1. Sr2Cu2CoO2S2 (I4/mmm): HSE06 computed least direct gap 2.60 eV, density 5.36 g/cm³, energy above competing phases 29 meV/atom
2. FeRhPdMn (I-4m2), at 9 GPa: LDA density of states within about 0.2 eV of the Fermi level 0.946 states/eV per atom, mean Fermi velocity 2.683 10⁵ m/s, largest spin moment on one atom 2.756 μB
3. Mn2PtBr8 (C2/m): HSE06 computed least direct gap 2.37 eV, computed band gap with spin-orbit coupling 2.22 eV
4. trigonal Mg3Y3PtPd2 (P31m, No. 157): HSE06 density of states within about 0.4 eV of the Fermi level 0.598 states/eV per atom
5. monoclinic SrBi (C2/m, No. 12): r²SCAN+rVV10 electrons per atom (filled shells, Bi 6s) 1.8, band centre from the Fermi level (filled shells, Bi 6s) -10.54 eV, electrons per atom (filled shells, Bi 6p) 4.3, band centre from the Fermi level (filled shells, Bi 6p) -1.95 eV
6. NdScO3(001) (Pnma) deposited on SrSnO3(001) (Pnma): r²SCAN+rVV10 work of separation 3.30 J/m², shortest distance across 2.06 Å, interface dipole -0.51 eV
7. tetragonal ordered LaRh2Ge1.5Si0.5 (P-4m2, No. 115): r²SCAN interband ε2 (0.5 eV) 58, interband ε2 (0.75 eV) 52, interband ε2 (1 eV) 43, interband ε2 (1.25 eV) 26, interband ε2 (1.5 eV) 16, interband ε2 (2 eV) 13
8. monoclinic FrAgCu2Te2 (C2/m, No. 12): r²SCAN+D3(BJ)-ATM energy of formation -0.30 eV/atom
9. tetragonal LaAg6Al2 (P4/mmm, No. 123): r²SCAN energy of formation -0.20 eV/atom
10. orthorhombic NbMoO4 (Cmmm, No. 65): r²SCAN+U elastic constant (C44) 54.1 GPa, elastic constant (C55) 138 GPa, elastic constant (C66) 22.8 GPa
11. beta-niobium oxynitride: r²SCAN volume 10.7 Å³/atom; vs lab value: volume 10.65 Å³/atom (diffraction)
12. tetragonal Y2CoZn (P4/mmm, No. 123): BLYP (remark: doubtful: it includes the strain energy of another functional's geometry) energy of formation -0.29 eV/atom
13. trigonal VTaNbC3 (P3m1, No. 156), Hf-on-vanadium substitution (site 1 of 2), doped with 25% hafnium: HSEsol density of states within about 0.4 eV of the Fermi level 0.277 states/eV per atom
14. trigonal CoTeBr (P3m1, No. 156): LDA volume 21.7 Å³/atom
15. monoclinic C4H12O3Si (P21/c, No. 14): r²SCAN+rVV10 energy above hull 355 meV/atom, cohesive energy 4.04 eV/atom, density 1.31 g/cm³
16. tetragonal Y2Pt2In (P4/mbm, No. 127): r²SCAN energy of formation -1.19 eV/atom